Computed values

compound, space group, system, functional, remark, ω_max(Γ) [1/cm], observed
ZrAl2 (zirconium dialuminide), P6/mmm, -, PBEsol, without LO-TO splitting, 409, -
LiBa2NTe, P4/mmm, -, PET-OMAD-S (machine-learned potential), without LO-TO splitting, 340, -
Ti2VSi2, P4/mbm, +0.5% uniaxial strain along [110], MACE-MPA-0 (machine-learned potential), without LO-TO splitting, 418, -
CaCuTeO5, C2/c, -, r2SCAN, has imaginary modes; without LO-TO splitting, 772, -
LaHo3S6, P21/m, -, r2SCAN, without LO-TO splitting, 342, -
InGa6As5Sb2, Imm2, -, PET-MAD-S 1.6 (machine-learned potential), without LO-TO splitting, 265, -
HfRh2Co, P4/mmm, -, HSE06, without LO-TO splitting, 227, -
Sr2PdCu, R3m, -, PBEsol, without LO-TO splitting, 201, -
monoclinic LaTaO4, P21/c, -, r2SCAN, without LO-TO splitting, 866, "highest zone-centre phonon 832 cm⁻¹ (polycrystal, 97.5% dense, infrared reflectivity fit)"
Sr2Pd3O8, C2/m, -, r2SCAN, without LO-TO splitting, 631, -
HfZrV10, C2/m, -0.8% biaxial strain in the (001) plane, MACE-MPA-0 (machine-learned potential), without LO-TO splitting, 251, -
CaCu4As2, R-3m, +6.75% shear strain between [0001] and [1-100], PET-OMAD-S (machine-learned potential), without LO-TO splitting, 239, -